Simulation summary

Within r²SCAN, orthorhombic SnAg3 (+1.5% [010] uniaxial strain) is found to have a min. optical phonon freq. at Γ (imag. as negative) of 62.15 1/cm.

The (100) surface of MoSn5 (space group I4/mcm) (10.7 Å film) was studied in HSEsol, where its density of states within about 0.2 eV of the Fermi energy equals 0.423 states/eV per atom.

orthorhombic Ti5P3 (space group Pnma) was studied in PBEsol, where its electron-phonon coupling strength equals 0.56, its proportion of the total e-ph coupling strength λ carried by the three lowest-lying branches equals 11 %, its superconducting transition temperature equals 2.7 K, its anisotropic Tc equals 2.7 K, its critical temperature Tc estimated with McMillan's equation equals 3.0 K and its critical temperature Tc estimated with the Allen–Dynes equation equals 3.1 K.

trigonal CrInCu2O4 (space group P-3m1) (temp. 300 K) was studied in r2SCAN+U, where its cubic anharmonic force as a percentage of the harmonic force at classical thermal displacements equals 18, its percentage contribution of four-phonon processes to the scattering of heat-carrying phonons equals 12 and its percentage of lattice thermal conductivity from wave-like tunnelling equals 0.00.

Within r²SCAN, BaCa2Ti2O7 (space group I4/mmm) is found to have an E_form of -3.4 eV per atom.

Within HSE06, monoclinic SnCoBi2O6 (space group P21/c) is found to have a calculated band gap of 3.8 eV.

Within r²SCAN, tetragonal Al2Ni9Ti (space group P4/mmm) is found to have an ε″ (interband, 0.5 eV) of 32, an ε″ (interband, 0.75 eV) of 45, an ε″ (interband, 1 eV) of 46, an ε″ (interband, 1.25 eV) of 59, an ε″ (interband, 1.5 eV) of 57 and an ε″ (interband, 2 eV) of 31.

Within r²SCAN, trigonal Al2Au2AgSr (space group P-3m1) is found to have a resistivity × MFP, worst axis of 132 ×10⁻¹⁶ Ω m².

Within r²SCAN, orthorhombic IrZr (space group Cmcm) (remark: metallic, and in good metals electrons carry most of the heat) is found to have a B/G ratio of 2.89, a longitudinal speed of sound of 4.77 km s⁻¹, a transverse wave speed cT of 2.32 km s⁻¹, a vm of 2.61 km s⁻¹, a Debye temperature of 295 K and a minimal lattice thermal conductivity (k_min) of 0.75 W/m-K.

Within r2SCAN+rVV10 and r2SCAN, Ge2O3(SO4) (space group Pmn21) is found to have a second-order elastic constant C44 of 5.7 GPa, a second-order elastic constant C55 of 28.6 GPa and a second-order elastic constant C66 of 9.3 GPa.

Within BEEF-vdW, cubic platinum digermanide (space group Fm-3m) (cell parameters taken from PtSn2) is found to have a min. optical phonon freq. at Γ (imag. as negative) of 40.71 1/cm.

Sb substituting for Te (site 1 of 3) in TiPt2Se3Te3 (space group P3m1) (1 in 12) was studied in rVV10, where its density of states within about 0.4 eV of the Fermi energy equals 0.517 states/eV per atom, its electron spin polarization in an energy window around EF equals 25.22 %, its net spin magnetisation per cell equals 1.432 μB and its maximum local spin moment equals 0.380 μB.

Ag2Ga2SeS3 (space group C2) was studied in r²SCAN, where its crystal density equals 4.94 g/cm³, its formation energy with respect to competing phases equals 3 meV per atom and its cohesive energy equals 3.46 eV per atom.

TbTiSi (space group P4/nmm) was studied in r²SCAN (remark: 4f levels left out), where its calculated band gap equals 0.0 eV.

Within HSE06, LiNbO3-type zinc metagermanate (space group R3c) is found to have a volume of 9 Å3/atom.

Im-3m Na(111) on Pmn21 AgCu2PS4(110) was studied in r2SCAN+rVV10 with HSE06 band edges (remark: this method failed a lab check: a barrier's change between two metals on one substrate), where its electron barrier height equals 0.47 eV and its hole barrier height equals 2.03 eV.

Within r²SCAN, Y3Au8Al3 (space group C2/m) is found to have a bare conduction-electron plasma energy Ep of 3.86 eV, a minimum Drude plasma frequency over polarization directions of 3.21 eV, a lowest-energy plasmon of 12.00 eV, a LSPR quality factor −ε′/ε″ (λ = 633 nm) of 0.72, a solar absorptivity of the opaque material of 34 % and a light transmittance τv of a 10 nm layer of 31 %.

Within PBEsol, chalcopyrite CdGeAs2 (space group I-42d) is found to have an E_form of -0.1 eV per atom. As measured, it has a formation enthalpy of -64.8 kJ/mol, or -0.168 eV/atom.

tetragonal NiVCaAs2 (space group I-4m2) was studied in r²SCAN (remark: metallic, and in good metals electrons carry most of the heat), where its B/G ratio equals 2.85, its longitudinal speed of sound equals 4.42 km s⁻¹, its transverse wave speed cT equals 2.16 km s⁻¹, its vm equals 2.43 km s⁻¹, its Debye temperature equals 274 K and its minimal lattice thermal conductivity (k_min) equals 0.70 W/m-K.

Within rigid-ion Morse (force field), trigonal zinc orthosilicate (space group P-3m1) is found to have a K0 of 123 GPa.

orthorhombic In6LaBa (space group Pmm2) was studied in r²SCAN, where its real part of the dielectric constant at a wavelength of 633 nm equals -5.5 and its ε″(633 nm) equals 23.

Within r²SCAN, tetragonal silicon(IV) sulfide (space group I-42d) (remark: without LO-TO splitting) is found to have a top zone-centre optical mode of 546 1/cm. Experimentally, SiS2 (bulk chain structure of edge-sharing tetrahedra, Ibam) has a highest zone-centre phonon of 630 cm⁻¹ (Raman).

PdSnS (space group Pca21) was studied in r²SCAN, where its square root of the a-axis mean-square displacement of Pd at 298 K equals 0.071 Å, its square root of the b-axis mean-square displacement of Pd at 298 K equals 0.070 Å, its rms thermal displacement of Pd atoms parallel to c at 298 K equals 0.073 Å, its square root of the a-axis mean-square displacement of Sn at 298 K equals 0.077 Å, its square root of the b-axis mean-square displacement of Sn at 298 K equals 0.079 Å and its rms thermal displacement of Sn atoms parallel to c at 298 K equals 0.078 Å.

Within RPA@r2SCAN, Ta2Al3 (space group C2/m) is found to have an E_form of -0.3 eV per atom. When Ta2Al3 (phase not stated) is measured, the formation enthalpy is -94.6 kJ/mol (298 K, Knudsen effusion mass spectrometry).

Zn on Ga's site in AgZn3GaS5 (space group P1) (site 1a at 0.01 0.19 0.6, in the growth that favours it most) was studied in r2SCAN with HSE06 band edges (remark: further charges may be stable), where its formation energy (charge +1, Fermi level at VBM) equals 0.91 eV and its formation energy (charge -1, Fermi level at VBM) equals 1.35 eV.

monoclinic ytterbium orthoniobate (temp. 600 K) was studied in r²SCAN, where its a-axis lattice thermal conductivity of a single 100 nm grain equals 2.7 W/m-K, its lattice thermal conductivity along the b axis within a single 100 nm grain equals 2.2 W/m-K and its c-axis κph within one 100 nm crystallite equals 2.7 W/m-K.

trigonal PbCsO6I (space group P312) was studied in mBEEF (remark: doubtful), where its directionally averaged hole effective mass (harmonic mean) equals 5.176 m_e.

Within r²SCAN, tetragonal Al4CuRh3La2 (space group P-4m2) is found to have a plasma energy of 4.27 eV, a Fermi velocity vF (rms) of 4.41 ×10⁵ m/s, a ρλ of 12.5 ×10⁻¹⁶ Ω m², a minimum plasma energy ħω_p of 3.06 eV, a max. plasma freq. of 4.75 eV and a best-axis ρλ of 9.82 ×10⁻¹⁶ Ω m².

trigonal PdIrRh (space group P-3m1) was studied in r²SCAN, where its resistivity × MFP, worst axis equals 8.66 ×10⁻¹⁶ Ω m².

kyawthuite (BiSbO4) (space group C2/c) was studied in r²SCAN, where its vibrational contribution to the free energy at 50 K equals 65 meV per atom, its vibrational contribution to the free energy at 100 K equals 63 meV per atom, its vibrational contribution to the free energy at 200 K equals 53 meV per atom, its vibrational contribution to the free energy at 298 K equals 35 meV per atom, its vibrational contribution to the free energy at 600 K equals -56 meV per atom and its vibrational contribution to the free energy at 1000 K equals -232 meV per atom.

rhombohedral Al5In2Sb7 (space group R3m) was studied in HSE06, where its calculated min. direct gap equals 1.217 eV and its directionally averaged hole effective mass (harmonic mean) equals 0.203 m_e.

trigonal WGaAlO6 (space group P-31c) was studied in r²SCAN, where its directionally averaged hole effective mass (harmonic mean) equals 1.042 m_e, its GH equals 115.6 GPa, its Hill Young's modulus EH equals 295.3 GPa, its single-crystal elastic constant C11 equals 407.9 GPa and its single-crystal elastic constant C12 equals 172.6 GPa.